First-principles data

crystal	symmetry	system	theory	remark	result	experiment
Co2GaGe	Fm-3m	neutral germanium vacancy (VGe), 32-atom supercell	r2SCAN	-	density of states within about 0.4 eV of the Fermi energy 0.439 states/eV per atom; spin polarisation near the Fermi level 14.15 %; maximum spin magnetic moment on a single atom 0.760 μ_B	-
Fdd2 PtF4(100) on R-3m Sr3V2O8(0001)	-	-	r2SCAN+rVV10 with HSE06 band edges	-	VBM of PtF4 relative to Sr3V2O8 -0.39 eV; CBM of PtF4 relative to Sr3V2O8 -2.32 eV	-
RhTi5S10	P-1	-	r2SCAN	-	elastic constant C45 -0.9 GPa; elastic constant C46 -2.1 GPa; elastic constant C56 10.5 GPa	-
K2Mg5Pb3	I4/mmm	-	r2SCAN	-	average interband ε₂ between 800 and 2500 nm 11	-
β-MoSi2	P6222	under uniaxial strain of -1% in the [11-20] direction	WC	doubtful: the gap is so narrow that the bands may be crossed or inverted	calculated minimum direct band gap 0.544 eV	-
TiV4W3	P4/mmm	-	r2SCAN	-	d(log moment)/d(log volume) 7.05; bulk modulus under hydrostatic loading 212 GPa	-
MgHgO2	R-3m	-1% uniaxial strain along [1-100]	PBEsol	without LO-TO splitting	highest optical phonon frequency at Γ 667 cm^-1	-
PdAgZn14	P4/mmm	-	r2SCAN	-	plasma energy 7.58 eV; rms electron group velocity at EF 10.5 ×10⁵ m/s; product of electrical resistivity ρ and carrier mean free path λ 9.95 ×10⁻¹⁶ Ω m²; minimum plasma energy ħω_p 7.13 eV; largest intraband plasma frequency 7.80 eV; product of resistivity and electron mean free path along the most favourable axis 9.58 ×10⁻¹⁶ Ω m²	-
FePd9Cu2	P4/mmm	-	r2SCAN	-	g(EF) 0.91 per eV per atom	-
MgPdTe	F-43m	-	r2SCAN	-	spectral reflectance R(λ) at 450 nm 34 %; spectral reflectance R(λ) at 550 nm 34 %; spectral reflectance R(λ) at 633 nm 33 %; spectral reflectance R(λ) at 650 nm 33 %	-
CaTiTeO6	P312	-	GW (G0W0@r2SCAN)	-	calculated bandgap 5.0 eV	-
Ba3Al2P4	C2/c	-	r2SCAN+rVV10	-	elastic constant C44 23.0 GPa; elastic constant C55 18.8 GPa; elastic constant C66 29.3 GPa; elastic constant C15 -13.8 GPa; elastic constant C25 -0.7 GPa; elastic constant C35 11.8 GPa	-
NaErSe2	R-3m	-	PBEsol	-	unit-cell parameter a 4.092 Å; length of lattice vector c 20.45 Å; density ρ 5.851 g/cm3; average nearest-neighbor distance 2.872 Å	a = 4.091, c = 20.8 Å (NaFeO2 type)
Ag6CuS4	C2	-	r2SCAN	-	plasma energy 1.59 eV; rms electron group velocity at EF 2.14 ×10⁵ m/s; product of electrical resistivity ρ and carrier mean free path λ 46.0 ×10⁻¹⁶ Ω m²; minimum plasma energy ħω_p 1.18 eV; largest intraband plasma frequency 1.97 eV; product of resistivity and electron mean free path along the most favourable axis 32.4 ×10⁻¹⁶ Ω m²	-
K2Mg2AsBi	P4mm	-	r2SCAN	doubtful	mh* (harmonic average over directions) 0.531 m₀	-
Li3GaN2	Ia-3	-	HSE06	-	calculated bandgap 3.8 eV	band gap = 4.15 eV (cubic)
Cu4AgAu5	P4/mmm	-	r2SCAN	metallic, and in good metals electrons carry most of the heat	B/G 5.16; longitudinal speed of sound 3.57 km/s; shear wave velocity 1.40 km/s; average sound velocity 1.59 km/s; Debye temperature TD 191 K; κL,min 0.58 W/mK	-
orthorhombic BaZnF4(010)/tetragonal AgAlSe2(101)	-	-	r2SCAN+rVV10 with HSE06 band edges	-	VBM of BaZnF4 relative to AgAlSe2 -4.81 eV; CBM of BaZnF4 relative to AgAlSe2 0.04 eV	-
OsGe2	C2/m	-	HSE06+D3	-	calculated Eg^dir 0.96 eV	-
Mg3ZnO4	Cmmm	-	r2SCAN	-	maximum polar LO phonon wavenumber 686 cm^-1	-
YZr2Ru3	P4/mmm	-	r2SCAN	-	wavelength of the dip in reflectivity 490 nm; reflectivity at the dip 43 %	-
MnPS3	R-3	-	r2SCAN+rVV10	-	E_hull 0.0 meV atom⁻¹; crystal binding energy relative to isolated atoms 3.92 eV atom⁻¹; density ρ 2.98 g/cm3	-
As9F	P-3	-	HSE06	-	calculated bandgap 1.4 eV	-
ZnGa6Al	P4/mmm	at p = 10 GPa	HSE06	-	density of states within about 0.2 eV of the Fermi energy 0.313 states/eV per atom	-
K2NaScCl6	P21/c	-	r2SCAN+rVV10	-	E_hull 0.0 meV atom⁻¹; crystal binding energy relative to isolated atoms 3.91 eV atom⁻¹; density ρ 2.31 g/cm3	-
AlB4N5	I-4m2	(001) plane strained biaxially by -2.25%	PBEsol	-	static dielectric constant 9	-
PdBe5	F-43m	-	r2SCAN	-	absorption cross section per unit volume of a small sphere in water from 400 to 700 nm 14 μm²/μm³; absorption cross section per unit volume of a small sphere in water from 700 to 1350 nm 3.7 μm²/μm³	-
TiSe2	Fd-3m	-	GFN1-xTB (tight binding)	-	volume per atom 21 Å³/atom	TiSe2 (P-3m1): volume = 21.60 Å³/atom (diffraction)
Cs2Cu2F7	C2/m	-	r2SCAN	-	DOS effective mass md* of the conduction band 21 m₀; effective density of states at the conduction band edge at room temperature 2.4e+21 cm⁻³; spacing of the two lowest conduction bands in the spin channel of the CBM 0.52 eV; hole effective mass mp* 9.6 m₀; density of states effective mass of holes 12 m₀; effective density of states in the valence band at room temperature 1.1e+21 cm⁻³	-
Sc4GeCBi	Cmcm	-	r2SCAN	-	main component Vzz of the EFG tensor at Ge -4.19 ×10²¹ V/m²; asymmetry parameter of the electric field gradient at Ge 0.04; unsigned quadrupole coupling constant (QCC) of Ge 19.8 MHz; highest nuclear quadrupole resonance frequency of germanium 3.31 MHz; main component Vzz of the EFG tensor at C 0.56 ×10²¹ V/m²; asymmetry parameter of the electric field gradient at C 0.04	-
Sr in Cu at 450 K	-	-	r2SCAN	-	Gibbs energy of GB segregation -1.96 eV; strongest segregation energy -2.33 eV; change in crystal volume due to one solute atom 20.6 Å³	-
NbS	P-6m2	-	r2SCAN	-	Nb 4d contribution to N(EF) in states per eV per Nb atom 1.09; S 3p contribution to N(EF) in states per eV per S atom 0.089	-